Simulation summary

In2NiCoLa6 (P-1, No. 2) / r²SCAN / energy above hull: 58 meV/atom / cohesive energy: 4.10 eV/atom / states at Fermi level: 0.79 per eV per atom / unenhanced Sommerfeld coefficient: 18.6 mJ/(mol K²) / density: 6.37 g/cm³
L12 Pd3Ti / PBEsol+DMFT / electronic heat capacity coefficient γ: 3.992 mJ/(mol K²)
Ba3Ga2 (P63/m) / r²SCAN / energy above hull: 63 meV/atom / cohesive energy: 2.70 eV/atom / states at Fermi level: 0.61 per eV per atom / unenhanced Sommerfeld coefficient: 7.20 mJ/(mol K²) / density: 4.62 g/cm³
Cu7Zn (Fm-3m) / r²SCAN / energy above hull: 1 meV/atom / cohesive energy: 3.63 eV/atom / states at Fermi level: 0.30 per eV per atom / unenhanced Sommerfeld coefficient: 5.60 mJ/(mol K²) / density: 9.07 g/cm³
face-centered cubic Pb / PET-OMAD-S (machine-learned potential) / mean linear thermal expansion coefficient at 300 K: 31.45 10⁻⁶/K / mean Grüneisen parameter at 300 K: 2.675 / heat capacity at constant pressure at 300 K: 26.72 J/(mol K) / entropy at 298.15 K: 64.95 J/(mol K) [experimental value: linear thermal expansion coefficient 29 10⁻⁶/K (293 K, selected literature value), Grüneisen parameter 2.77 (293 K), heat capacity 26.7 J/(mol K) (labelled c_v), standard entropy 64.8 J/(mol K) (298.15 K, evaluated compilation)]
ZrMgSc2 (R3m, No. 160) / r²SCAN / energy above hull: 68 meV/atom / cohesive energy: 3.83 eV/atom / states at Fermi level: 0.83 per eV per atom / unenhanced Sommerfeld coefficient: 7.80 mJ/(mol K²) / density: 3.54 g/cm³
Ni2Zr3Hf2 (C2/m, No. 12) / r²SCAN / energy above hull: 48 meV/atom / cohesive energy: 5.82 eV/atom / states at Fermi level: 0.96 per eV per atom / unenhanced Sommerfeld coefficient: 15.82 mJ/(mol K²) / density: 9.20 g/cm³ / formation energy with spin-orbit coupling: -0.241 eV/atom
stannite-type ZnCu2SiTe4 / r2SCAN+rVV10, quasi-harmonic to first order, at constant pressure, with the electrons' part, if any / heat capacity at constant pressure at 300 K by r2SCAN: 191.2 J/(mol K)